{"compound": "MnPd2Sn4", "space_group": "R-3m", "method": "DFT-r2SCAN", "hull distance [meV per atom]": 12, "cohesive energy per atom [eV/atom]": 3.79, "N(EF) [per eV per atom]": 0.35, "band value of the electronic specific heat coefficient [mJ/(mol K²)]": 5.81, "calculated density [g/cm³]": 8.15, "ΔEf with SOC [eV/atom]": -0.294}
{"compound": "Ir2Cu3Zn3", "space_group": "Pmmm", "method": "DFT-r2SCAN", "hull distance [meV per atom]": 11, "cohesive energy per atom [eV/atom]": 3.96, "N(EF) [per eV per atom]": 0.25, "band value of the electronic specific heat coefficient [mJ/(mol K²)]": 4.80, "calculated density [g/cm³]": 12.44, "ΔEf with SOC [eV/atom]": -0.156}
{"compound": "Sr6Y2Al4O15", "space_group": "C2", "method": "DFT-r2SCAN", "S_vib(50 K) [J/(mol K)]": 54, "S_vib(100 K) [J/(mol K)]": 178, "S_vib(200 K) [J/(mol K)]": 418, "S_vib(298 K) [J/(mol K)]": 610, "S_vib(600 K) [J/(mol K)]": 1015, "S_vib(1000 K) [J/(mol K)]": 1345}
{"compound": "AuVS2", "space_group": "R-3m", "system": "10 GPa", "method": "PBEsol+DMFT", "Sommerfeld coefficient [mJ/(mol K²)]": 5.372}
{"compound": "hexagonal close-packed strontium (Sr)", "method": "DFT-r2SCAN", "lowest Γ-point phonon frequency excluding acoustic modes (imaginary reported as negative) [1/cm]": 40.98, "linear CTE α_avg (300 K) [ppm/K]": 18.62, "in-plane (⊥ c) coefficient of linear thermal expansion at room temperature [ppm/K]": 19.09, "linear thermal expansion coefficient parallel to the c axis at room temperature [ppm/K]": 17.69, "Grüneisen γ(300 K)": 0.900, "Cp(300 K) [J/(mol K)]": 26.03, "observed": "Sr (Fm-3m): linear thermal expansion coefficient 23 10⁻⁶/K, linear thermal expansion coefficient 22 10⁻⁶/K, linear thermal expansion coefficient 22.5 10⁻⁶/K (298 K, CRC Handbook value), Grüneisen parameter 1.1 (298 K, approximate), heat capacity 26.4 J/(mol K) (298 K)"}
{"compound": "CuAu6Zn2", "space_group": "P42/mnm", "method": "DFT-r2SCAN", "hull distance [meV per atom]": 2, "cohesive energy per atom [eV/atom]": 3.18, "N(EF) [per eV per atom]": 0.27, "band value of the electronic specific heat coefficient [mJ/(mol K²)]": 5.67, "calculated density [g/cm³]": 15.85, "ΔEf with SOC [eV/atom]": -0.144}
{"compound": "aeschynite-type YCrWO6", "method": "r2SCAN+U", "molar heat capacity at constant volume at 50 K [J/(mol K)]": 17.1, "molar heat capacity at constant volume at 100 K [J/(mol K)]": 57.6, "molar heat capacity at constant volume at 200 K [J/(mol K)]": 126.9, "molar heat capacity at constant volume at 298 K [J/(mol K)]": 164.7, "molar heat capacity at constant volume at 600 K [J/(mol K)]": 205.2, "molar heat capacity at constant volume at 1000 K [J/(mol K)]": 216.9}
{"compound": "Pd4PtAu7", "space_group": "P-3m1", "method": "DFT-r2SCAN", "hull distance [meV per atom]": 46, "cohesive energy per atom [eV/atom]": 3.89, "N(EF) [per eV per atom]": 0.49, "band value of the electronic specific heat coefficient [mJ/(mol K²)]": 13.9, "calculated density [g/cm³]": 16.85, "ΔEf with SOC [eV/atom]": -0.060}
{"compound": "NbV4N2", "space_group": "C2/m", "method": "DFT-r2SCAN", "hull distance [meV per atom]": 96, "cohesive energy per atom [eV/atom]": 5.81, "N(EF) [per eV per atom]": 0.69, "band value of the electronic specific heat coefficient [mJ/(mol K²)]": 11.34, "calculated density [g/cm³]": 6.66}
{"compound": "ordered Ba0.5Ca0.5O", "space_group": "Pnma", "method": "DFT-r2SCAN", "molar heat capacity at constant volume at 50 K [J/(mol K)]": 9.8, "molar heat capacity at constant volume at 100 K [J/(mol K)]": 23.4, "molar heat capacity at constant volume at 200 K [J/(mol K)]": 38.6, "molar heat capacity at constant volume at 298 K [J/(mol K)]": 44.0, "molar heat capacity at constant volume at 600 K [J/(mol K)]": 48.2, "molar heat capacity at constant volume at 1000 K [J/(mol K)]": 49.2}
{"compound": "NiPt2Zn", "space_group": "P4/mmm", "method": "DFT-r2SCAN", "hull distance [meV per atom]": 18, "cohesive energy per atom [eV/atom]": 4.74, "N(EF) [per eV per atom]": 0.54, "band value of the electronic specific heat coefficient [mJ/(mol K²)]": 5.08, "calculated density [g/cm³]": 15.66, "ΔEf with SOC [eV/atom]": -0.345}
{"compound": "HfTaNb2", "space_group": "Fm-3m", "method": "DFT-r2SCAN", "hull distance [meV per atom]": 87, "cohesive energy per atom [eV/atom]": 6.71, "N(EF) [per eV per atom]": 1.67, "band value of the electronic specific heat coefficient [mJ/(mol K²)]": 15.80, "calculated density [g/cm³]": 11.99, "ΔEf with SOC [eV/atom]": 0.078}
{"compound": "Mg3NbFeCo", "space_group": "F-43m", "system": "double counting: fixed, bands: r2scan, kelvin: 600", "method": "r2SCAN+DMFT at 600 K with a fixed double counting", "magnetic-ion contribution to the states at the poorer edge of the DMFT gap (0 if there is no gap or a wide band sets it) [%]": 0.00, "electronic heat capacity coefficient by DMFT [mJ/(mol K²)]": 25.2}
{"compound": "Hf2S3", "space_group": "R-3", "method": "DFT-r2SCAN", "hull distance [meV per atom]": 43, "cohesive energy per atom [eV/atom]": 6.04, "N(EF) [per eV per atom]": 0.34, "band value of the electronic specific heat coefficient [mJ/(mol K²)]": 3.95, "calculated density [g/cm³]": 7.42, "ΔEf with SOC [eV/atom]": -1.718}
{"compound": "Nb4Ir5In", "space_group": "P4/mmm", "method": "DFT-r2SCAN", "hull distance [meV per atom]": 42, "cohesive energy per atom [eV/atom]": 6.89, "N(EF) [per eV per atom]": 0.70, "band value of the electronic specific heat coefficient [mJ/(mol K²)]": 16.4, "calculated density [g/cm³]": 14.98, "ΔEf with SOC [eV/atom]": -0.508}
{"compound": "HfSnBi", "space_group": "P4/nmm", "method": "r2SCAN+rVV10", "hull distance [meV per atom]": 24, "cohesive energy per atom [eV/atom]": 4.50, "N(EF) [per eV per atom]": 0.42, "band value of the electronic specific heat coefficient [mJ/(mol K²)]": 2.94, "calculated density [g/cm³]": 11.51, "ΔEf with SOC [eV/atom]": -0.274}